Crystal	Symmetry	Method	Result	expt.
Br8Np2Tl	P-1	r2SCAN+U	energy above the convex hull 52 meV/atom; density of states at the Fermi level 0.31 per eV per atom; unrenormalised electronic heat capacity coefficient 8.1 mJ/(mol K²); ρ 6.40 g/cm3; DOS(EF) (with SOC) 0.40 per eV per atom	-
AuSbTe4	C2/m	r2SCAN+rVV10	energy above the convex hull 76 meV/atom; E_coh 2.78 eV per atom; density of states at the Fermi level 0.29 per eV per atom; unrenormalised electronic heat capacity coefficient 4.08 mJ/(mol K²); ρ 7.46 g/cm3; DFT+SOC formation energy -0.013 eV per atom	-
lanthanum aluminum germanide (LaAlGe)	I41md	r²SCAN	energy above the convex hull 0.0 meV/atom; E_coh 4.60 eV per atom; density of states at the Fermi level 0.12 per eV per atom; unrenormalised electronic heat capacity coefficient 0.84 mJ/(mol K²); ρ 5.60 g/cm3	Sommerfeld coefficient = 0.93 mJ/(mol K²) (below 10 K, from the heat capacity, on a single crystal)
AgAl7	Fm-3m	r²SCAN	energy above the convex hull 38 meV/atom; E_coh 3.47 eV per atom; density of states at the Fermi level 0.31 per eV per atom; unrenormalised electronic heat capacity coefficient 5.76 mJ/(mol K²); ρ 3.82 g/cm3	-
Au5InSi	P4/mmm	r²SCAN	energy above the convex hull 27 meV/atom; E_coh 3.52 eV per atom; density of states at the Fermi level 0.29 per eV per atom; unrenormalised electronic heat capacity coefficient 4.83 mJ/(mol K²); ρ 14.75 g/cm3; DFT+SOC formation energy -0.074 eV per atom	-
Hf3PdAl3	Cmcm	r²SCAN	energy above the convex hull 84 meV/atom; E_coh 5.38 eV per atom; density of states at the Fermi level 0.49 per eV per atom; unrenormalised electronic heat capacity coefficient 8.05 mJ/(mol K²); ρ 9.41 g/cm3; DFT+SOC formation energy -0.526 eV per atom	-
InSc6Sn	P4/mmm	r²SCAN	energy above the convex hull 14 meV/atom; E_coh 4.16 eV per atom; density of states at the Fermi level 0.70 per eV per atom; unrenormalised electronic heat capacity coefficient 13.12 mJ/(mol K²); ρ 4.53 g/cm3; DFT+SOC formation energy -0.433 eV per atom	-
Ni2RhSe2	P-1	r²SCAN	energy above the convex hull 142 meV/atom; E_coh 4.16 eV per atom; density of states at the Fermi level 0.49 per eV per atom; unrenormalised electronic heat capacity coefficient 5.80 mJ/(mol K²); ρ 8.40 g/cm3	-